Simulation summary

With HSE06, we obtain for orthorhombic Ca₂ZnO₃ (space group Immm, no. 71) a calculated bandgap of 4.5 eV.
Calculations on monoclinic KEuSiS₄ (space group P2₁, no. 4) with r2SCAN0 yield a calculated bandgap of 2.2 eV. Experiment gives KEuSiS4 (P21) a band gap of 1.72 eV.
With r2SCANh, we obtain for rhombohedral TlNdSe₂ (space group R-3m, no. 166) (remark: 4f levels left out) a calculated bandgap of 1.9 eV.
With HSE06, we obtain for rhombohedral C₆H₁₈B₃Cl₆N₃Si₃ (space group R3c, no. 161) a calculated bandgap of 6.7 eV.
With HSE06, we obtain for tetragonal MgCdGe₂P₄ (space group I-4, no. 82) a calculated bandgap of 2.2 eV.
Calculations on anti-Ruddlesden-Popper Ca₄Sb₂O with DD-r2SCANH with spin-orbit coupling yield a calculated bandgap of 1.7 eV.
With HSE12s+SOC, we obtain for Na5BiF8 (space group C2/m) (on the lattice of Ag5BiF8) a calculated bandgap of 5.5 eV.
Calculations on orthorhombic MgZnSe₂ (space group Pmc2₁, no. 26) with HSE06 yield a calculated bandgap of 3.0 eV.